- Ba3CaSe4 [Cmmm], holes: r2SCAN+SOC Seebeck coefficient S at room temperature and doping concentration 1e+18 cm⁻³ 525 μV K⁻¹, Seebeck coefficient S at room temperature and doping concentration 1e+19 cm⁻³ 329 μV K⁻¹, Seebeck coefficient S at room temperature and doping concentration 1e+20 cm⁻³ 153 μV K⁻¹, Seebeck coefficient S at room temperature and doping concentration 1e+21 cm⁻³ 65 μV K⁻¹
- Sc-Zr-Pt-Ga compound ScZrPtGa [Amm2]: DFT-r2SCAN CIELAB lightness L* 78, color coordinate a* -2, CIELAB b* 6, chroma (C*<sub>ab</sub>) 7
- Ti-Ir-Al compound TiIrAl<sub>4</sub> [Cmmm]: DFT-PBEsol min. optical phonon freq. at Γ (imag. as negative) -62.31 1/cm
- bismuth niobate [P2/c]: a learned potential, harmonic, on a structure that the potential relaxed and DFT didn't frequency of the softest zone-centre optic mode with a machine-learning interatomic potential (negative when imaginary) 55 1/cm, highest Γ-point phonon frequency without LO-TO splitting (machine-learning potential) 750 1/cm, phonon ω<sub>min</sub> over cell-doubling q (ML potential, < 0 if imaginary) 25 1/cm, highest phonon wavenumber calculated with a machine-learning force field 833 1/cm [observed: BiNbO4 (Pnna): highest zone-centre phonon 894 cm⁻¹ (powder, Raman scattering at room temperature)]
- Co2ZnGa [I4/mmm]: PET-OMat-S (machine-learned potential) mean atomic volume 12.4 A^3/atom
- Ba0.5Ca0.5Hf0.25Ti0.75O3/CaSnO3 on LSAT(001): a dielectric-dependent hybrid+SOC (remark: this method failed a lab check: barrier for electrons) electron barrier from Ba<sub>0.5</sub>Ca<sub>0.5</sub>Hf<sub>0.25</sub>Ti<sub>0.75</sub>O<sub>3</sub> into CaSnO<sub>3</sub> 0.896 eV
- C<sub>6</sub>H<sub>13</sub>NO<sub>4</sub> [P2/c]: r2SCAN+rVV10 stiffness coefficient c<sub>46</sub> 1.8 GPa
- AgCu<sub>2</sub>TaSe<sub>4</sub> (silver copper tantalum selenide) [P-42m], vanadium substituting for Ta: r2SCAN+rVV10 with HSE06 band edges E(0/-1) - E<sub>VBM</sub> 1.72 eV, E<sub>CBM</sub> - E(0/-1) 0.59 eV